DFT results

As2Ba3O16P4 (space group #15) by r²SCAN => V/N 15.0 Å3/atom
cesium cadmium bromide (Cs3CdBr6) (space group #36) by r2SCAN+rVV10 => V/N 43.7 Å3/atom
intermetallic Y2MgNi4Ga3 (space group #115) by r²SCAN => V/N 16.4 Å3/atom
stannite-type CdCu2SiTe4, (110) in-plane biaxial strain of +1% by HSE06 => V/N 28.6 Å3/atom
ordered W0.75Mo0.25N (space group #42) by r²SCAN => V/N 10.2 Å3/atom
intermetallic BiCu2Sn4 (space group #166) by HSE06 => V/N 24.2 Å3/atom
sodium aluminum sulfide (NaAlS2) (space group #164) by SevenNet-0+D3(BJ) (machine-learned potential) => V/N 17.4 Å3/atom
zinc-blende CdTe (space group F-43m) by HSE06+D3 => V/N 33.4 Å3/atom [experiment: volume = 34.01 Å³/atom (diffraction)]
CsLiCdS2 (space group P3m1) by PET-MAD-S 1.6 (machine-learned potential) => V/N 26.1 Å3/atom
B6CdO18Sr6Zr (space group #148) by r²SCAN => V/N 12.6 Å3/atom
AlFSe (space group #12) by rVV10 => V/N 19.7 Å3/atom
barium strontium niobium oxide (Ba3Sr2Nb4O15) (space group #156) by r²SCAN => V/N 14.0 Å3/atom